Computed values

- Ca3Co2Ga3 (C2/m): r2SCAN ρλ product along the least favorable axis 58.7 ×10⁻¹⁶ Ω m²
- Cu$_4$S$_{20}$Sc$_{10}$Tl$_5$ (P2/m), (001) facet: r2SCAN+rVV10 surface formation energy 0.23 J m-2
- AlNi$_{16}$O$_{32}$Si$_7$ (P$\bar{4}$3m): r2SCAN+U bulk elastic modulus 220 GPa
- GaNdO$_3$ (Pnma), neutral vacancy on the O sublattice ($\mathrm{V_{O}}$), at the O-rich extreme: HSE06 defect formation enthalpy ΔH$_f$ 5.52 eV
- CuGaHg$_2$Te$_4$ (I$\bar{4}$2m), (101) facet, outermost layer half a layer of Cu, subsurface Te: r2SCAN+rVV10 scalar surface stress ½ Tr f (positive if tensile) 0.0 N/m
- AgBr$_8$KLa$_2$ (P2/m): r2SCAN+rVV10 V$_{zz}$(K) -1.08 ×10²¹ V/m², asymmetry parameter of the electric field gradient at K 0.57, modulus of the potassium nuclear quadrupole coupling e²Qq/h 1.58 MHz, highest pure quadrupole resonance frequency of potassium 0.832 MHz, V$_{zz}$(Ag) 6.28 ×10²¹ V/m², asymmetry parameter of the electric field gradient at Ag 0.10
- CaIrO3 (P6322): r2SCAN bulk elastic modulus 115 GPa [measured: CaIrO3 (Cmcm): bulk modulus = 181 GPa (single crystal, single-crystal compression to 8 GPa)]
- NaZn2GaBr6 (C2/c): r2SCAN+rVV10 mean Bader atomic volume of sodium 9.8 Å³, mean Bader atomic volume of zinc 14.0 Å³, mean Bader atomic volume of gallium 23.3 Å³, mean Bader atomic volume of bromine 39.5 Å³
- CsTeTl (Pnma): r2SCAN mean atomic volume 44.0 Å³/atom
- CuP$_2$ (P2$_1$/c): r2SCAN average ħω_LO 25 meV
- Mn2CrGa (P4/mmm): r2SCAN saturation magnetization 0.83 T, spin polarisation P(E$_F$) -15 %
- Ba$_2$BiMnS$_5$ (Cmc2$_1$): r2SCAN+rVV10 ∂E$_g$/∂p 2.3 meV/GPa, calculated hydrostatic deformation potential of the gap (dE_g/dlnV) -0.10 eV, calculated slope of the minimum direct gap vs. ln(V/V$_0$) -0.16 eV, volume scaling exponent of the magnetic moment 0.05, bulk modulus of elasticity 43.8 GPa
- Ba$_2$Cl$_7$Gd (P2$_1$/c): HSE06 calculated bandgap energy 5.97 eV
- cubic AlN (F$\bar{4}$3m): r2SCAN ΔH$_f$ -1.61 eV/atom [measured: AlN (P63mc): formation enthalpy = -80 kcal/mol (291 K)]
- La$_2$O$_2$Te (I4/mmm), holes: r2SCAN+SOC 900 K Seebeck coefficient when doped to 1e+18 carriers per cubic centimeter 744 uV/K, 900 K Seebeck coefficient when doped to 1e+19 carriers per cubic centimeter 547 uV/K, 900 K Seebeck coefficient when doped to 1e+20 carriers per cubic centimeter 353 uV/K, 900 K Seebeck coefficient when doped to 1e+21 carriers per cubic centimeter 172 uV/K
- NiRhSnTi (F$\bar{4}$3m): r2SCAN DOS(E$_F$) (with SOC) 0.86 per eV per atom
- orthorhombic AgInS$_2$: HSE06 ΔH$_f$ -0.55 eV/atom
- SnPd (Pnma): rVV10 ΔH$_f$ -0.48 eV/atom
- Ag$_2$Cu$_3$NiSn$_2$ (Pm): r2SCAN-L calculated bandgap energy 0.00 eV
- ordered Sn$_{0.5}$Ge$_{0.5}$O$_2$ (I4$_1$md), conduction electrons: r2SCAN+SOC peak τ-scaled power factor σS²/τ at 300 K 2.0 ×10¹⁰ W/(m K² s), peak τ-scaled power factor σS²/τ at 600 K 5.5 ×10¹⁰ W/(m K² s), peak τ-scaled power factor σS²/τ at 900 K 10 ×10¹⁰ W/(m K² s)
- F$_6$Mg$_2$Mn (P$\bar{3}$1m): r2SCAN+U net spin moment 0.00 μ_B/atom
- Ca$_2$IrO$_6$Ti (P2$_1$/c): r2SCAN volumetric mass density 6.12 g/cm3
- post-perovskite CaPtO$_3$(010) on top of tetragonal SnO$_2$(100), fit 2: r2SCAN+rVV10 ideal work of separation (W$_{sep}$) 1.92 J m-2, closest atomic contact across the interface 2.08 Å, interfacial dipole energy 0.607 eV
- AlInS$_5$Sr$_2$ (Cmc2$_1$): r2SCAN modulus of the aluminum nuclear quadrupole coupling e²Qq/h 4.54 MHz, highest pure quadrupole resonance frequency of aluminum 1.24 MHz
- CaZn2Sn2 (P21/m): r2SCAN volume-specific absorption cross-section σ$_{abs}$/V of a small sphere in H₂O (400–700 nm) 9.4 μm²/μm³, volume-specific absorption cross-section σ$_{abs}$/V of a small sphere in H₂O (700–1350 nm) 4.9 μm²/μm³
- CaZn (Cmcm): r2SCAN maximum phonon wavenumber 184 1/cm, first moment of the normalized phonon density of states 122 1/cm, Debye temperature from the mean phonon frequency 234 K, width of the widest forbidden frequency range between phonon bands 0 1/cm, zero-point energy correction 22.7 meV/atom, constant-volume specific heat (Cv, 298 K) 0.458 kJ/(kg K)
- Ag$_2$S$_4$SbY (P2/m), holes: r2SCAN+SOC (remark: The undoped crystal's own electrons and holes change the coefficient by 10 μV/K or more up to 10¹⁸ per cm³ at 600 K and up to 10¹⁹ at 900 K, and the second set's often at heavier doping and lower temperature too. Those values hang on the gap, and on giving electrons and holes the same relaxation time. r2SCAN usually makes a gap too narrow. HSE06 gives these bands a gap of 0.79 eV) maximum PF/τ at 300 K with a Seebeck coefficient of at least 100 μV/K in magnitude 20 ×10¹⁰ W/(m K² s)
- NaSi (C2/c): r2SCAN bulk modulus divided by modulus of rigidity 1.84, compressional wave velocity 4.45 km s⁻¹, transverse elastic wave velocity v$_t$ 2.50 km s⁻¹, Debye-averaged speed of sound 2.78 km s⁻¹, θ$_D$ 288 K, minimum lattice thermal conductivity κ$_{min}$ 0.64 W/(m K)
- Zr6ZnBi (Pm-3): r2SCAN imaginary part of the dielectric constant due to interband transitions at 3 eV 11, imaginary part of the dielectric constant due to interband transitions at 5 eV 9.2
- CInMn$_2$ (P6$_3$/mmc), double counting: fixed, bands: pbesol, kelvin: 600: PBEsol+DMFT at 600 K with a fixed double counting minimum of the magnetic-ion character at the VBM and at the CBM (DMFT, 0 if gapless or if the gap is set by a wide band) 0.00 %
- Ba4Cd2Sb3P (Cm): r2SCAN calculated bandgap energy 0.73 eV
- Ge$_{22}$Te$_{43}$S$_{35}$ glass: r2SCAN with HSE06's shift (remark: a learned potential made the glass) n (λ = 1550 nm) 3.124